Simulation summary

rhombohedral Bi₂O₃ in R3̄, No. 148 was studied in a learned potential, on a structure that the potential relaxed and DFT didn't, where its volume by a learned potential, on a structure that it relaxed and DFT didn't equals 17.95 Å³ per atom, its formation energy by a learned potential, on a structure that it relaxed and DFT didn't equals -1.140 eV per atom and its energy above rivals by a learned potential, on a structure that it relaxed and DFT didn't equals 42 meV per atom. Experimentally, Bi2O3 (P-421c) has a volume of 16.88 Å³/atom (diffraction). Experimentally, Bi2O3 (P21/c) has a formation enthalpy of -570.7 kJ/mol, or -1.183 eV/atom (298 K, Kubaschewski thermochemical tables).